C13H14Cl2CoN2 (Imm2, Z = 2, 293 K, diffraction) | experimental | unit cell volume 657.8 Å³, or 10.28 Å³ per atom
Na3BrO (Pm-3m, 5 atoms per cell, powder, synchrotron XRD) | experimental | unit cell volume 94.94 Å³, or 18.99 Å³ per atom
NaCeP2Se6 (P21/c, 40 atoms per cell, 293 K, diffraction) | experimental | unit cell volume 1021 Å³, or 25.52 Å³ per atom
K2NiF4 (K2NiF4 type, I4/mmm, Z = 2, 80 K) | experimental | unit cell volume 208 Å³, or 14.86 Å³ per atom
Ca3Fe2Si3O12 (garnet, Ia-3d, Z = 8, cell edge measurement) | experimental | unit cell volume 1742 Å³, or 10.89 Å³ per atom
KV2I3O13 (Ima2, Z = 4, 293 K, diffraction) | experimental | unit cell volume 1163 Å³, or 15.30 Å³ per atom
NaAlSiO4 (nepheline type, P63, Z = 8) | experimental | unit cell volume 728 Å³, or 13.00 Å³ per atom
TmMgSn (I4/mmm, Z = 4, powder X-ray diffraction) | experimental | unit cell volume 295 Å³, or 24.58 Å³ per atom
CaCO3 (calcite, R-3c, hexagonal axes, 30 atoms per cell) | experimental | unit cell volume 367.9 Å³, or 12.26 Å³ per atom
RhAs3 (Im-3, 32 atoms per cell) | experimental | unit cell volume 601.8 Å³, or 18.81 Å³ per atom
SrPt2 (MgCu2 type, Fd-3m, Z = 8) | experimental | unit cell volume 467.5 Å³, or 19.48 Å³ per atom
TbNi2B2C (I4/mmm, 12 atoms per cell, diffraction) | experimental | unit cell volume 131.5 Å³, or 10.96 Å³ per atom
CH4N5Cl (Cc, 44 atoms per cell, diffraction) | experimental | unit cell volume 532.8 Å³, or 12.11 Å³ per atom
Er2Te2S2O13 (P-1, 38 atoms per cell, 100 K, diffraction) | experimental | unit cell volume 554.1 Å³, or 14.58 Å³ per atom
ScAlAg2 (Fm-3m, 16 atoms per cell, diffraction) | experimental | unit cell volume 282.8 Å³, or 17.68 Å³ per atom
FeSb (B8, P63/mmc, Z = 2) | experimental | unit cell volume 74.61 Å³, or 18.65 Å³ per atom